crystal & symmetry & system & method & remark & result & experimental value \\
\hline
ZrW2C2 & Immm & - & SCAN+rVV10 & doubtful: it includes the strain energy of another functional's geometry & E$_{f}$ -0.27 eV per atom & - \\
AgAu2F8 & P21/c & - & HSE06 hybrid DFT & - & maximum absolute local magnetic moment on Ag (atomic-sphere integration) 0.63 μB & - \\
BaCu2SnSe4 & Ama2 & (100) surface & r2SCAN meta-GGA & - & γ$_{surf}$ 0.45 J/m² & - \\
Sr$_{2}$Cu$_{2}$CoO$_{2}$S$_{2}$ & I4/mmm, tetragonal & - & r2SCAN meta-GGA & - & elastic constant C$_{11}$ 178 GPa; elastic constant C$_{12}$ 74.6 GPa; elastic constant C$_{13}$ 57.6 GPa; elastic constant C$_{33}$ 107 GPa; elastic constant C$_{44}$ 39.7 GPa; elastic constant C$_{66}$ 57.2 GPa & - \\
TaRe$_{2}$Ga & P4/mmm, tetragonal & - & GGA-PBEsol & - & electronic DOS in a window of about ±0.2 eV centered on the Fermi energy 0.779 states/eV per atom; average v$_{F}$ 4.548 10⁵ m/s & - \\
ScInW2O8 & P-3m1 & - & GGA-PBEsol & - & electron effective mass 1.17 m_e & - \\
Li4NH & I41/a & - & r2SCAN meta-GGA & - & mean on-site force constant Φ$_{ii}$ of Li 77 N/m; mean on-site force constant Φ$_{ii}$ of N 156 N/m; mean on-site force constant Φ$_{ii}$ of H 41 N/m & - \\
C$_{4}$H$_{12}$F$_{4}$O$_{2}$S$_{2}$Sn$_{2}$ & P$\bar{1}$, triclinic & 4.5 GPa & optB88-vdW & - & theoretical bandgap energy 3.88 eV & - \\
MgGaAlTe$_{4}$ & I$\bar{4}$, tetragonal & - & r²SCAN+rVV10 & - & highest lattice vibrational frequency 343 cm^-1; maximum ω$_{LO}$(Γ) 343 cm^-1; mean phonon frequency 154 cm^-1; Debye temp. (from avg. phonon frequency) 294 K; width of the largest phonon bandgap 41 cm^-1; E$_{ZPE}$ 28.5 meV atom⁻¹ & - \\
NbBeSi & Pnma & - & r2SCAN meta-GGA & - & E$_{f}$ -0.49 eV per atom & - \\
Cu$_{2}$CdO$_{4}$ & I4$_{1}$/a, tetragonal & - & HSE06 hybrid DFT & - & a-axis length 5.698 angstrom; c-axis length 9.296 angstrom; ρ 6.680 g/cm^3; average nearest-neighbour interatomic distance 1.903 angstrom; min. Cu–1NN distance 1.823 angstrom; longest center-to-vertex distance in the Cu coordination polyhedron 1.826 angstrom & - \\
KLiSnAs$_{2}$ & C2/m, monoclinic & - & r²SCAN+rVV10 & - & atomic volume 27.6 Å^3/atom & - \\
ordered Hf$_{0.5}$Zr$_{0.5}$Ga$_{3}$ & P4/mmm, tetragonal & - & r2SCAN meta-GGA & - & reflectance trough wavelength 540 nm; reflectivity at the dip 55 % & - \\
Cd3ZnS3Te & Pm & -1% biaxial strain in the (010) plane & Stillinger-Weber (force field) & - & strain energy E$_{s}$ 1.987 meV atom⁻¹; mean biaxial stress (tension positive) -1.250 GPa & - \\
MgTi$_{14}$O$_{25}$ & C2/c, monoclinic & - & r²SCAN+U & - & mean Bader effective charge Q$_{B}$ of Mg 1.77 e; mean Bader effective charge Q$_{B}$ of Ti 2.20 e; mean Bader effective charge Q$_{B}$ of O -1.30 e & - \\
BaInP & P3m1, trigonal & - & PET-OMat-S (machine-learned potential) & - & E$_{f}$ -0.67 eV per atom & - \\
P63mc ZnO(10-10) on Pnma LaBO3(101) & - & - & r²SCAN+rVV10 with HSE06 band edges & - & VBO (ZnO relative to LaBO$_{3}$) 0.72 eV; CBO (ZnO relative to LaBO$_{3}$) -3.49 eV & - \\
(010)-oriented TaPt$_{2}$ surface & Immm, orthorhombic & 9.8 Å thin film & r2SCAN meta-GGA & - & average nearest-neighbour interatomic distance 2.738 angstrom; film thickness t from the outermost nuclear positions 7.848 angstrom; smallest interatomic separation 2.708 angstrom & - \\
SiB$_{3}$ (110) on cubic ZrO$_{2}$ (111) & - & - & r²SCAN+rVV10 & - & work of separation (WoS) 1.81 J/m²; shortest nearest-neighbor distance across the interface 1.43 angstrom; interface dipole potential 0.404 eV & - \\
CdCN$_{2}$ & R$\bar{3}$m, rhombohedral & ε$_{biax}$ = +1% in the (0001) plane & DFT-LDA & - & theoretical smallest valence-to-conduction band gap at the same k-point 2.259 eV & - \\
RbSm$_{2}$Ag$_{3}$Se$_{5}$ & Cmcm, orthorhombic & - & r²SCAN+rVV10 & - & r.m.s. amplitude of vibration of rubidium parallel to the a axis at 298 K 0.145 angstrom; square root of the b-axis mean-square displacement of Rb at 298 K 0.139 angstrom; root mean square atomic displacement (Rb, ∥ c, 298 K) 0.154 angstrom; r.m.s. amplitude of vibration of silver parallel to the a axis at 298 K 0.130 angstrom; square root of the b-axis mean-square displacement of Ag at 298 K 0.131 angstrom; root mean square atomic displacement (Ag, ∥ c, 298 K) 0.142 angstrom & - \\
RaMn(PO$_{4}$)$_{2}$ & C2/m, monoclinic & - & r²SCAN+U & - & absolute local spin moment on Mn including SOC 2.55 μB & - \\
AgZnAsO$_{4}$ & I$\bar{4}$, tetragonal & - & r2SCAN meta-GGA & - & K$_{0}$ 47 GPa & - \\
C$_{7}$H$_{4}$Ag$_{2}$O$_{6}$S & C2/c, monoclinic & - & r²SCAN+rVV10 shifted to the HSE06 gap & - & direct-transition absorption onset at α = 1 × 10⁴ cm⁻¹ 4.23 eV; theoretical excess of the optical onset over the energy gap 0.26 eV; direct-transition absorption onset at α = 10 × 10⁴ cm⁻¹ 4.40 eV; absorption coefficient at 589 nm from direct transitions 0.00 per μm; ideal PCE at 0.5 μm absorber thickness (direct transitions only) 0.0 % & - \\
wurtzite GaP & P63mc & - & r2SCAN meta-GGA & - & atomic volume 20.3 Å^3/atom & GaP (F-43m): volume 20.24 Å³/atom (diffraction) \\
SrSiAs$_{2}$ & I$\bar{4}$2d, tetragonal & - & r²SCAN+rVV10 and r²SCAN & - & mean energy of the longitudinal polar phonons 20 meV & - \\
Ca$_{3}$CuGa$_{3}$Ge$_{2}$ & P$\bar{6}$2m, hexagonal & - & r2SCAN meta-GGA & - & K$_{0}$ 62 GPa & - \\
CaLaAgSe2S & Pnma & - & r2SCAN meta-GGA & - & ρ 5.26 g/cm^3; energy relative to competing phases 64 meV atom⁻¹; cohesive energy per atom 4.59 eV per atom & - \\
Mn$_{2}$Cr(PO$_{4}$)$_{3}$ & C2/c, monoclinic & - & r²SCAN+U & - & principal component of the electric field gradient at the manganese site -7.09 ×10²¹ V/m²; electric field gradient asymmetry η at the manganese nucleus 0.48; absolute value of eQV_zz/h at the manganese nucleus 56.6 MHz; Mn NQR frequency ν$_{NQR}$ (highest line) 16.3 MHz; principal component of the electric field gradient at the chromium site -3.72 ×10²¹ V/m²; electric field gradient asymmetry η at the chromium nucleus 0.57 & - \\
InSbS3 & Pnma & Sn on Sb's site, in the growth that favours it most & r²SCAN+rVV10 with HSE06 band edges & further charges may be stable & formation energy at the VBM for charge state +1 -0.16 eV; formation energy at the VBM for charge state 0 0.71 eV; formation energy at the VBM for charge state -1 1.48 eV & - \\
PdP$_{2}$S$_{6}$ & C2, monoclinic & - & r²SCAN+rVV10 and r²SCAN & - & highest thickness-shear piezoelectric coupling K² 1.4 %; highest e$_{31}$,f under substrate clamping 0.34 C/m2; (e$_{31}$,f²/ε)_max 0.86 GPa & - \\
Fm-3m YSe(100) on F-43m CdS(100) & - & - & r²SCAN+rVV10 with HSE06 band edges & this method failed a lab check: a barrier's change between two metals on one substrate & n-SBH -0.53 eV; p-SBH 2.64 eV & - \\